DFT results

[an estimate of Ce³⁺'s light (PBEsol ΔSCF and a learned potential's force constants, scaled to measurement)] Y₄Ga₂O₉ in #14: predicted energy of the 5d–4f luminescence of Ce³⁺ = 2.42 eV
[an estimate of Ce³⁺'s light (PBEsol ΔSCF and a learned potential's force constants, scaled to measurement)] CaLaAlSiN₄ in #29: predicted energy of the 5d–4f luminescence of Ce³⁺ = 1.94 eV